| crystal | symmetry | system | measured | theory | remark | atomic volume [Å3/atom] |
|---|---|---|---|---|---|---|
| Mo$_{2}$NbSi$_{2}$ | P4/mbm, #127 | - | - | HSE06 | - | 14.6 |
| Re$_{2}$STe$_{3}$ | P-3m1, #164 | - | - | optPBE-vdW | - | 25.0 |
| wulfenite (PbMoO4) | I41/a | - | volume 14.88 Å³/atom (diffraction) | PBEsol | - | 14.7 |
| Mg$_{2}$Te$_{3}$Zn | Pnnm, #58 | - | - | r²SCAN+rVV10 | - | 32.0 |
| Hf5Fe4Al | P4/mmm | - | - | r2SCAN | doubtful | 16.2 |
| LuNb$_{3}$O$_{24}$P$_{6}$ | R3, #146 | - | - | r2SCAN | - | 14.6 |
| orthorhombic NbW2C2N | No. 38 | - | - | HISS | - | 10.3 |
| FeO$_{6}$PbSr$_{2}$ | I4/m, #87 | - | - | CHGNet 0.3.0 (machine-learned potential) | not the ground state | 13.8 |
| SbSe$_{8}$Zr$_{3}$ | R-3m, #166 | - | - | r²SCAN+rVV10 | - | 26.7 |
| Ra2AsBr | R-3m | - | - | r²SCAN+rVV10 | - | 41.6 |
| Y3Ir2Al3 | Pnma | - | - | r2SCAN | - | 21.1 |
| CaGeO3 perovskite | Pnma | +0.5% uniaxial strain along [001] | unstrained CaGeO3 (Pnma): volume 10.32 Å³/atom (diffraction) | SevenNet-l3i5 (machine-learned potential) | - | 10.8 |
| La$_{2}$Pd$_{2}$Se | R-3m, #166 | - | - | r²SCAN+rVV10 | - | 25.7 |
| AlCs$_{2}$KP$_{2}$ | Ibam, #72 | - | - | r²SCAN+rVV10 | - | 31.4 |
| Hf2SnS4Se2 | Cm | - | - | r²SCAN+rVV10 | - | 24.0 |
| CeUPu2N4 | P2/m | - | - | r2SCAN | - | 15.3 |
| MgZn2S2Te | P3m1 | - | - | PET-MAD-S 1.6+D3(BJ) (machine-learned potential) | - | 23.1 |
| As$_{7}$In$_{8}$P | F-43m, #216 | - | - | r²SCAN+rVV10 | - | 27.8 |
| MgRh$_{9}$W$_{2}$ | P4/mmm, #123 | - | - | r2SCAN | - | 14.2 |
| Zr2SSeTe2 | P3m1 | +0.8% uniaxial strain along [11-20] | - | rVV10 | - | 27.8 |
| CuAl$_{x}$In$_{1-x}$Se$_{2}$ (x = 0.125) | I-42d, #122 | random solid solution | - | r2SCAN | - | 24.2 |
| NPd$_{2}$Zr$_{2}$ | P-3m1, #164 | - | - | r2SCAN | - | 15.8 |
| BiNNi$_{3}$ | Cmcm, #63 | - | - | r²SCAN+rVV10 | - | 14.8 |
| In$_{5}$NaPt | P4/mmm, #123 | - | - | r2SCAN | - | 23.4 |